Calculated properties

With r²SCAN, we obtain for MgNiGe (space group Pnma) a principal component of the electric field gradient at the magnesium site of -0.90 ×10²¹ V/m², a Mg-site field-gradient asymmetry parameter of 0.50, a size of the Mg NMR quadrupolar coupling CQ of 4.31 MHz, a frequency of the uppermost Mg NQR line of 1.24 MHz, a principal component of the electric field gradient at the nickel site of 3.00 ×10²¹ V/m² and a Ni-site field-gradient asymmetry parameter of 0.69.
With r2SCAN+U, we obtain for Co3O5B (space group Pbam, No. 55) a n(Co 3d) per atom summed over filled states of 7.2, a band center ε_3d − E_VBM of occupied Co states of -2.89 eV, a n(B 2p) per atom summed over filled states of 1.0, a band center ε_2p − E_VBM of occupied B states of -6.13 eV, a n(O 2p) per atom summed over filled states of 5.1 and a band center ε_2p − E_VBM of occupied O states of -4.28 eV.
Calculations on C10H9BrN2O (space group P-1, No. 2) with rVV10 yield a K0 of 15 GPa.
Calculations on a (10-10)-oriented Ga2Au2HfSc surface (space group P-6m2, No. 187) (outermost layer 2 Au, subsurface ScHf) with r²SCAN yield a vacuum work function of 5.00 eV.
With GGA-PBEsol, we obtain for AgPd3Zr2 (space group P4mm, No. 99) a resistivity ρ at 300 K of 9.8 μΩ-cm.
Calculations on PrCd (110) (Pm-3m) deposited on KLaO2 (10-14) (R-3m) with r2SCAN+rVV10 (remark: this method failed a lab check: work of separation) yield an ideal work of separation (W_sep) of 0.81 J m⁻².
With r²SCAN, we obtain for Zn3Zr3C (space group Fd-3m, No. 227) a total e–ph coupling constant of 0.66, a partial λ of the lowest three phonon branches relative to λ_tot of 7 %, a superconducting critical temperature Tc of 4.5 K, a Tc^aniso of 4.8 K, a Tc^McMillan of 4.9 K and a Tc (Allen-Dynes) of 5.1 K.
Calculations on CrBiS2 (space group R-3m, No. 166) with r²SCAN yield a reflectance (λ = 450 nm) of 41 %, a reflectance (λ = 550 nm) of 42 %, a reflectance (λ = 633 nm) of 39 % and a reflectance (λ = 650 nm) of 38 %.
With PBEsol+DMFT, we obtain for NiSr2I (space group P21/m, No. 11) a largest long-lived d-shell local moment in the paramagnetic state of 0.000 Bohr magnetons, a largest instantaneous d-shell magnetic moment of 0.448 Bohr magnetons and an effective mass enhancement of 1.001.
With r²SCAN, we obtain for Pd2Ni3CuTe8 (space group R3m, No. 160) a N(EF) including spin-orbit coupling of 0.56 per eV per atom.
With r2SCAN+D3(BJ), we obtain for Al at the Sn position in SnTaHfSe6 (space group P3m1, No. 156) (substituted fraction x = 1/4) a lattice parameter along the a axis of 3.665 angstrom, a c of 18.56 angstrom, an average distance from the dopant site to its 6 nearest neighbors of 2.561 angstrom and a volume change per atom of -1.849 %.
Calculations on a neutral N vacancy in ZnScZr2N2 (space group P63/mmc) (N-rich) with r²SCAN yield an energy of formation of 4.45 eV.
Calculations on BiCa3P (space group R-3c, No. 167) with r2SCAN+rVV10 yield an average electron effective mass of 0.18 m0.
With r2SCAN+rVV10, we obtain for C4H12FeN10S4 (space group P-1, No. 2) a n(Fe 3d) per atom summed over filled states of 6.7, a band center ε_3d − E_VBM of occupied Fe states of -1.04 eV, a n(C 2p) per atom summed over filled states of 2.0, a band center ε_2p − E_VBM of occupied C states of -6.10 eV, a n(N 2p) per atom summed over filled states of 3.6 and a band center ε_2p − E_VBM of occupied N states of -6.71 eV.
Calculations on Pd6Fe (space group C2/m, No. 12) with r²SCAN yield a mean Bader atomic volume of iron of 10.7 Å3 and a mean Bader atomic volume of palladium of 15.3 Å3.
Calculations on Nb (space group Im-3m, No. 229) (uniaxially strained by -1.5% along [001]) with PET-MAD-S 1.6 (machine-learned potential) yield a volume of 18.2 Å^3/atom. As measured, unstrained Nb (Im-3m) has a volume of 18.56 Å³/atom (diffraction).